formula, source, conventional cell volume [Å³]
"Th2CuP3O12 (C2/c, 72 atoms per cell, diffraction)", experimental, 988.1
"H2CCl2 (Pbcn, Z = 4, 293 K, diffraction)", experimental, 285.5
"PrB6 (cubic, Pm-3m, Z = 1)", experimental, 70.55
"NaK2Sb (P63/mmc, Z = 2, experimental value quoted from earlier work)", experimental, 297.9
"Eu2Au6Al3 (R-3c, hexagonal axes, 66 atoms per cell, single crystal, powder and single-crystal X-ray diffraction)", experimental, 1324
"Ca2SiO4 (P21/c, Z = 4, diffraction)", experimental, 344.9
"MnAu (B2, tetragonally deformed, P4/mmm, 2 atoms per cell)", experimental, 33.78
"C3H5O3N10 (P-1, 42 atoms per cell, 173 K, diffraction)", experimental, 415.2
"TmNi2B2C (I4/mmm, Z = 2, 298 K)", experimental, 129.6
"NdBi2IO4 (P4/mmm, 8 atoms per cell, diffraction)", experimental, 150.7
"KPrO2 (R-3m, hexagonal axes, 12 atoms per cell, diffraction)", experimental, 214
"ZrIn2 (I41/amd, 24 atoms per cell, cell quoted from ICSD 640720)", experimental, 523.6